Experimental results

formula & method & cell volume V [Å³] \\
\hline
TlBS2 (R-3m, hexagonal axes, 72 atoms per cell, diffraction) & experiment & 1475 \\
BP (zinc blende, F-43m, Z = 4) & experiment & 93.39 \\
GaAs (zinc-blende, F-43m, Z = 4) & experiment & 179.4 \\
BaRuO3 (R-3m, hexagonal axes, 45 atoms per cell, diffraction) & experiment & 620.2 \\
SiC (2H wurtzite, P63mc, Z = 2, single crystal, X-ray diffraction) & experiment & 41.49 \\
BiFeO3 (rhombohedral, R3c, hexagonal axes, 30 atoms per cell, ceramic, traces of Bi2Fe4O9, XRD Rietveld refinement) & experiment & 374 \\
Ag3AsO4 (H2_1, P-43n, 16 atoms per cell, 90 K, diffraction) & experiment & 230.6 \\
DyAsO4 (zircon type, I41/amd, 24 atoms per cell) & experiment & 315.6 \\
LuAuSn (MgAgAs type, F-43m, 12 atoms per cell, X-ray powder diffraction) & experiment & 282.7 \\
C (diamond, Fd-3m, 8 atoms per cell, 300 K) & experiment & 45.38 \\
YPO4 (I41/amd, 24 atoms per cell) & experiment & 283.6 \\
CdTeMoO6 (P-421m, 18 atoms per cell, powder X-ray diffraction) & experiment & 252.9 \\
CeZnPO (R-3m, hexagonal axes, Z = 6) & experiment & 435.1 \\
Ca4LaB3O10 (Cm, 36 atoms per cell, diffraction) & experiment & 468.3 \\
MnH10SO9 (P-1, Z = 2, diffraction) & experiment & 379.6 \\
ZnS (wurtzite, P63mc, Z = 2) & experiment & 78.7 \\
CuC6O8N6H8 (P21/c, Z = 2, 293 K, diffraction) & experiment & 538.9 \\
TiCo2 (TiCo2(c), cubic, Fd-3m, 24 atoms per cell) & experiment & 301.6 \\
InBO3 (R-3c, hexagonal axes, Z = 6, X-ray diffraction at ambient conditions) & experiment & 310.2 \\
EuVO4 (zircon, I41/amd, Z = 4, 300 K, powder XRD) & experiment & 333.9 \\
TiBr3 (R-3, hexagonal axes, 24 atoms per cell, diffraction) & experiment & 677.1 \\
C3H2S (P-1, Z = 4, 140 K, diffraction) & experiment & 286.4 \\
NH11CoC5O7S (P21, 52 atoms per cell, 293 K, diffraction) & experiment & 491 \\
Cu5Gd (AuBe5 type, F-43m, Z = 4) & experiment & 351.9 \\